DFT results

formula & symmetry & case & functional & mean atomic volume [A^3/atom] & measured \\
\hline
MoPt2-type VPt$_2$ & - & -0.75% biaxial strain in the (010) plane & r2SCAN+SOC & 14.3 & unstrained VPt2 (Immm): volume 14.39 Å³/atom (diffraction) \\
Ba$_3$O$_2$(O$_2$) & P2$_1$/c, #14 & - & r2SCAN & 19.4 & - \\
K3Ni5ZnAs6 & Imm2 & - & r2SCAN+rVV10 & 19.8 & - \\
Mg$_9$Si$_5$ & R-3c, #167 & - & r2SCAN & 19.4 & - \\
SnMo$_2$S$_5$Se & Cm, #8 & -2% biaxial strain in the (001) plane & rVV10 & 20.7 & - \\
CaIrPtSi$_2$ & P4/nmm, #129 & - & r2SCAN & 17.0 & - \\
In$_3$Ga$_3$S$_3$Te$_2$Se & P31m, #157 & - & PBEsol+D3(BJ) & 25.3 & - \\
Ba$_2$ZnGe & Fm-3m, #225 & - & HSE12+SOC & 33.5 & - \\
K$_2$LiRhF$_6$ & Fm-3m, #225 & - & r2SCAN & 12.8 & - \\
Mg$_2$Pd$_9$As & P4/mmm, #123 & - & r2SCAN & 15.1 & - \\
MgHgBeS$_3$ & Imm2, #44 & -3% biaxial strain in the (001) plane & PBEsol & 19.7 & - \\
MgPd$_3$B & Pnma, #62 & - & r2SCAN & 14.0 & - \\
CoAuZn6 & P4/mmm & - & r2SCAN & 13.8 & - \\
CaAg$_2$Ga & Pnma, #62 & - & r2SCAN & 20.7 & - \\
ZrPdGe & P6$_3$mc, #186 & - & PET-OMAD-S (machine-learned potential) & 17.3 & - \\
TaPt$_2$ & Cmcm, #63 & - & PBEsol & 15.9 & volume 15.90 Å³/atom (diffraction) \\
Al4Pb & I4/m & - & TPSS & 19.9 & - \\
Y$_6$BiP$_4$ & Cmcm, #63 & - & r2SCAN+rVV10 & 24.9 & - \\
MgCd$_4$Te$_5$ & I-4m2, #119 & -1% biaxial strain in the (001) plane & r2SCANh & 34.5 & - \\
KGd$_2$AgS$_4$ & Cmcm, #63 & - & r2SCAN & 24.5 & - \\
YGaSe$_2$ & R-3m, #166 & - & PBEsol & 25.0 & - \\
Cs$_2$VSe$_3$ & Cmcm, #63 & - & r2SCAN+rVV10 & 33.5 & - \\
Cs$_5$AuI$_4$ & C2/m, #12 & - & r2SCAN+rVV10 & 45.2 & - \\
HoSCl & Pmmn & at 8 GPa & rev-vdW-DF2 & 22.0 & - \\
Bi$_2$ScO$_4$Cl & P4/mmm, #123 & - & r2SCAN & 15.8 & - \\
NdSeF & P4/nmm, #129 & - & PET-OMat-S+D3(BJ) (machine-learned potential) & 19.2 & - \\
Zr$_5$Al$_3$ & I4/mcm, #140 & -1.5% uniaxial strain along [001] & r2SCAN & 20.4 & - \\
HfTe$_8$ & R-3, #148 & - & r2SCAN+rVV10 & 33.5 & - \\
TiTe (titanium monotelluride) & P-6m2, #187 & - & vdW-DF2 & 23.7 & TiTe (P63/mmc): volume 20.34 Å³/atom (diffraction) \\
Am$_2$GeMoO$_8$ & I-4, #82 & - & r2SCAN & 12.8 & - \\
KRb3SeSO6 & P3m1, #156 & - & r2SCAN & 20.1 & - \\
V$_2$Mn$_3$Si & Cmmm, #65 & - & r2SCAN & 13.3 & - \\